Simulation summary

Within r2SCAN meta-GGA, NpMn2 in Fd-3m is found to have a cell volume per atom of 17.2 A^3/atom. Experiment gives it a volume of 15.75 Å³/atom (diffraction). W2FePd in P-1 was studied in r2SCAN meta-GGA, where its formation energy equals -0.03 eV/atom.